First-principles data

Crystal  Symmetry  Theory  Result  observed
β-USi2  P6/mmm  DFT-r2SCAN  E_above_hull 0.0 meV atom⁻¹; E_coh 5.36 eV atom⁻¹; N(E_F) 0.69 per eV per atom; band-structure Sommerfeld coefficient γ_band 4.89 mJ/(mol K²); mass per unit volume 8.77 g cm⁻³; SOC-corrected formation energy -0.444 eV atom⁻¹  density 9.25 g/cm³ (β, hexagonal, theoretical density); USi2 (I41/amd): formation enthalpy -131 kJ/mol (direct-reaction calorimetry)
ordered W0.125Mo0.875  R-3m  DFT-r2SCAN  E_above_hull 1 meV atom⁻¹; E_coh 5.92 eV atom⁻¹; N(E_F) 0.49 per eV per atom; band-structure Sommerfeld coefficient γ_band 1.16 mJ/(mol K²); mass per unit volume 11.33 g cm⁻³; SOC-corrected formation energy 0.002 eV atom⁻¹  -
HfCu2As2  P-3m1  DFT-r2SCAN  E_above_hull 10 meV atom⁻¹; E_coh 4.47 eV atom⁻¹; N(E_F) 0.12 per eV per atom; band-structure Sommerfeld coefficient γ_band 1.40 mJ/(mol K²); mass per unit volume 8.94 g cm⁻³; SOC-corrected formation energy -0.493 eV atom⁻¹  -
MoPd3Pt4  I4/mmm  DFT-r2SCAN  E_above_hull 21 meV atom⁻¹; E_coh 5.25 eV atom⁻¹; N(E_F) 0.85 per eV per atom; band-structure Sommerfeld coefficient γ_band 16.08 mJ/(mol K²); mass per unit volume 16.42 g cm⁻³; SOC-corrected formation energy -0.161 eV atom⁻¹  -
ScMgIr4  F-43m  DFT-r2SCAN  E_above_hull 56 meV atom⁻¹; E_coh 6.25 eV atom⁻¹; N(E_F) 0.86 per eV per atom; band-structure Sommerfeld coefficient γ_band 12.18 mJ/(mol K²); mass per unit volume 14.1 g cm⁻³; SOC-corrected formation energy -0.558 eV atom⁻¹  -
Ni3PdN  Cmmm  DFT-r2SCAN  E_above_hull 42 meV atom⁻¹; E_coh 4.54 eV atom⁻¹; N(E_F) 0.95 per eV per atom; band-structure Sommerfeld coefficient γ_band 11.15 mJ/(mol K²); mass per unit volume 9.20 g cm⁻³  -
YZn2Ge2  Cmcm  DFT-r2SCAN  E_above_hull 82 meV atom⁻¹; E_coh 3.37 eV atom⁻¹; N(E_F) 0.26 per eV per atom; band-structure Sommerfeld coefficient γ_band 3.10 mJ/(mol K²); mass per unit volume 6.60 g cm⁻³  -
Ca2Pd5Al2Sn  P4/mbm  DFT-r2SCAN  E_above_hull 103 meV atom⁻¹; E_coh 4.26 eV atom⁻¹; N(E_F) 0.43 per eV per atom; band-structure Sommerfeld coefficient γ_band 10.0 mJ/(mol K²); mass per unit volume 7.13 g cm⁻³; SOC-corrected formation energy -0.747 eV atom⁻¹  -
La3Cu2Al2  Immm  DFT-r2SCAN  E_above_hull 79 meV atom⁻¹; E_coh 4.09 eV atom⁻¹; N(E_F) 0.70 per eV per atom; band-structure Sommerfeld coefficient γ_band 11.55 mJ/(mol K²); mass per unit volume 5.69 g cm⁻³  -
KUS2  R-3m  r2SCAN+rVV10  E_above_hull 0.0 meV atom⁻¹; E_coh 5.05 eV atom⁻¹; N(E_F) 0.11 per eV per atom; band-structure Sommerfeld coefficient γ_band 1.04 mJ/(mol K²); mass per unit volume 5.34 g cm⁻³; SOC-corrected formation energy -1.759 eV atom⁻¹  -
Ba3Mn2WO9  P-3m1  r2SCAN+U  E_above_hull 10 meV atom⁻¹; N(E_F) 0.02 per eV per atom; band-structure Sommerfeld coefficient γ_band 0.9 mJ/(mol K²); mass per unit volume 7.14 g cm⁻³; electronic density of states N(E_F) with SO coupling 0.03 per eV per atom  -
La2YSb2  P4/mbm  r2SCAN+rVV10  E_above_hull 4 meV atom⁻¹; E_coh 4.91 eV atom⁻¹; N(E_F) 0.72 per eV per atom; band-structure Sommerfeld coefficient γ_band 8.50 mJ/(mol K²); mass per unit volume 6.44 g cm⁻³; SOC-corrected formation energy -1.237 eV atom⁻¹  -
PdAuO2  C2/m  DFT-r2SCAN  E_above_hull 41 meV atom⁻¹; E_coh 3.64 eV atom⁻¹; N(E_F) 0.10 per eV per atom; band-structure Sommerfeld coefficient γ_band 0.92 mJ/(mol K²); mass per unit volume 10.04 g cm⁻³; SOC-corrected formation energy -0.338 eV atom⁻¹  -
Ti4SnC2  R-3m  DFT-r2SCAN  E_above_hull 71 meV atom⁻¹; E_coh 6.05 eV atom⁻¹; N(E_F) 0.46 per eV per atom; band-structure Sommerfeld coefficient γ_band 7.63 mJ/(mol K²); mass per unit volume 5.56 g cm⁻³; SOC-corrected formation energy -0.736 eV atom⁻¹  -
WMnRhIr  Pmmm  DFT-r2SCAN  E_above_hull 138 meV atom⁻¹; E_coh 6.16 eV atom⁻¹; N(E_F) 0.85 per eV per atom; band-structure Sommerfeld coefficient γ_band 7.96 mJ/(mol K²); mass per unit volume 15.8 g cm⁻³; SOC-corrected formation energy -0.220 eV atom⁻¹  -
Sc2InIrO8  Cmmm  DFT-r2SCAN  E_above_hull 93 meV atom⁻¹; E_coh 5.50 eV atom⁻¹; N(E_F) 0.16 per eV per atom; band-structure Sommerfeld coefficient γ_band 4.6 mJ/(mol K²); mass per unit volume 6.02 g cm⁻³; SOC-corrected formation energy -2.148 eV atom⁻¹  -